First-principles data

Calculations on FeO(SO₄) (space group C2/c) with r2SCAN+U yield a density of 3.42 g/cm³.

With PBEsol, we obtain for B2 nickel monoaluminide (space group Pm3̄m) a bulk modulus of 174 GPa. As measured, it has a bulk modulus of 166 GPa.

With HSE06, we obtain for neutral Si_Ge (site 3 of 4) in Ge₂Si₅ (space group Imm2) (28-atom host supercell) a theoretical widest gap near the Fermi level of 1.042 eV and a theoretical gap between filled and empty levels of 1.042 eV.

With GW (G0W0@r2SCAN), we obtain for CsPrPt₂ (space group R3̄m) (start: r²SCAN) (remark: 4f levels left out) a theoretical band gap of 0.68 eV.

With r2SCAN, we obtain for ordered Ga₀.₇₅Al₀.₂₅P₀.₈₇₅As₀.₁₂₅ (space group P3m1) an electron effective mass of 0.30 m_e.

With PBEsol+D3, we obtain for Zn₃STe₂ (space group I4̄m2) a lowest optical phonon at the zone centre (negative if imaginary) of 44.30 cm⁻¹.

With a test of r2SCAN+U's magnetic order (no splitting calculated), we obtain for Fe(SeO₄)F (space group C2/c) a mean altermagnetic splitting in HSE06 of 0.000 eV.

Calculations on rock-salt scandium monosulfide (P = 4 GPa) with PBEsol yield a volume of 16.5 Å³/atom. When ScS (Fm-3m) at ambient pressure is measured, the volume is 17.23 Å³/atom (diffraction).